Simulation summary

Formula	Space group	Case	Method	Remark	Result	experiment
Ni2Si2Ta	I4/mmm	-	LDA	without LO-TO splitting	ω_max(Γ) 573 cm-1	-
ordered Ta0.5Nb0.5C	P-6m2	-	r2SCAN+SOC	-	density of states N(E) averaged over approximately EF ± 0.2 eV 0.402 states/eV per atom; average electron speed at the Fermi level 6.525 10⁵ m/s	-
FeNaO8Se2	C2/m	-	r2SCAN+U	-	mean Fe spin moment together with the spin it induces in its surroundings 5 μ_B	-
Ba4Ir3O10	P21/c	-	r²SCAN	-	average volume per atom 15.0 Å³/atom	volume = 15.01 Å³/atom (diffraction)
Ga4SSn2Te	I-4	-	r2SCAN+SOC	-	heat of formation -0.22 eV atom⁻¹	-
I4/mmm Mn3Ga(001) on P21/m HfTe3(001)	-	-	r2SCAN+rVV10	-	interface separation energy 1.72 J/m^2; minimum atom–atom distance between film and substrate 2.65 Å; interfacial contact potential -0.74 eV	-
CrB-type BNb	-	+1.6% biaxial strain in the (001) plane	PBEsol	without LO-TO splitting	ω_max(Γ) 643 cm-1	-
AgCl2Cs2F2	Cmce	-	r2SCAN+rVV10	-	net magnetic moment μ 0.14 μ_B/atom	-